Laboratory data

formula, source, unit cell volume
"EuSe (Fm-3m, Z = 4)", lab-measured, "237.6 Å³, or 29.70 Å³ per atom"
"CH2O (P21, Z = 12, 293 K, diffraction)", lab-measured, "373.3 Å³, or 7.78 Å³ per atom"
"TaBiO4 (Pnna, Z = 4, diffraction)", lab-measured, "329.3 Å³, or 13.72 Å³ per atom"
"Co6Ho7Sn23 (P-3m1, Z = 1)", lab-measured, "790.4 Å³, or 21.96 Å³ per atom"
"MnHO2 (P21/c, 16 atoms per cell, diffraction)", lab-measured, "135.2 Å³, or 8.45 Å³ per atom"
"CuV2S4 (spinel, Fd-3m, Z = 8)", lab-measured, "942.3 Å³, or 16.83 Å³ per atom"
"SbH7C5N2Cl4 (P21/c, 76 atoms per cell, 200 K, diffraction)", lab-measured, "1088 Å³, or 14.32 Å³ per atom"
"KBaYSi2O7 (P21/c, 48 atoms per cell, diffraction)", lab-measured, "708.3 Å³, or 14.76 Å³ per atom"
"Cl (Cmce, 8 atoms per cell, 160 K, diffraction)", lab-measured, "233 Å³, or 29.12 Å³ per atom"
"CdI14 (P3m1, 30 atoms per cell, diffraction)", lab-measured, "1490 Å³, or 49.66 Å³ per atom"
"Co9S8 (cobalt pentlandite, Fm-3m, Z = 4, natural mineral, some Fe and Ni replacing Co)", lab-measured, "991.9 Å³, or 14.59 Å³ per atom"
"Ca3B2O6 (R-3c, hexagonal axes, 66 atoms per cell, diffraction)", lab-measured, "765.6 Å³, or 11.60 Å³ per atom"